Calculated properties

- hexagonal lanthanum oxysulfide in P3̄m1, no. 164, +1.6% (0001) biaxial strain: MACE-MPA-0 (machine-learned potential) average volume per atom 20 Å³/atom [experimental value: unstrained La2O2S (P-3m1): volume = 19.70 Å³/atom (diffraction)]
- TlScSe2 in I4/mcm: DFT-r2SCAN average volume per atom 29 Å³/atom
- Pt2Si in I4/mmm: DFT-PBE average volume per atom 16 Å³/atom [experimental value: volume = 15.49 Å³/atom (diffraction)]
- K1 La1 O2 in R3̄m, no. 166: DFT-r2SCAN average volume per atom 19 Å³/atom [experimental value: volume = 18.49 Å³/atom (diffraction)]
- LaOSe in Cmce: DFT-r2SCAN average volume per atom 21 Å³/atom
- SiO2 in Cc, at 3 GPa: DFT-r2SCAN average volume per atom 13 Å³/atom [experimental value: SiO2 (Cc) at ambient pressure: volume = 14.65 Å³/atom (diffraction)]
- Nb2 Ti1 in P3̄m1, no. 164: DFT-PBE average volume per atom 18 Å³/atom
- cubic strontium fluoride in Fm3̄m, no. 225, -0.8% (001) biaxial strain: DFT-PBEsol average volume per atom 16 Å³/atom [experimental value: unstrained SrF2 (Fm-3m): volume = 15.54 Å³/atom (diffraction)]